Calculated properties

body-centered cubic V | DFT-r2SCAN | mean atomic volume 13.3 Å^3/atom [lab value: volume 13.89 Å³/atom (diffraction)]
film of Zr₅Te₄(100) on SrS(100), coincidence cell 2 | r²SCAN+rVV10 (remark: this method failed a lab check: work of separation) | ideal work of separation (W_sep) 0.250 J/m^2
Cu₃Mn₂F₁₂·12H₂O(101) slab in P-1, #2, top layer 4 H, then 2 F, from the bulk band edges | r²SCAN+U | valence band maximum below the vacuum level 5.83 eV
Heusler YCu2In in Fm-3m | DFT-r2SCAN | C_abs/V of a small sphere in water (400–700 nm) 17 μm²/μm³ | C_abs/V of a small sphere in water (700–1350 nm) 6.8 μm²/μm³
NbSiSb in P4/nmm, #129 | DFT-r2SCAN | EFG V_zz (Sb) 8.92 ×10²¹ V/m² | (V_xx − V_yy)/V_zz at the Sb site 0.00 | magnitude of e²qQ/h at the Sb site 117 MHz | max. NQR freq. (Sb) 35.2 MHz
SrZrN₂ in R-3m, #166 | M08-HX | calculated E_gap 3.38 eV
Pm-3m LaAlO3(110) on R-3m Bi2Te2S(0001) | r²SCAN+rVV10 with HSE06 band edges | valence band lineup (LaAlO₃ measured from Bi₂Te₂S) -2.21 eV | conduction band lineup (LaAlO₃ measured from Bi₂Te₂S) 2.43 eV
Ba₃LaAg₄ in Pm, #6 | DFT-r2SCAN | formation enthalpy -0.23 eV per atom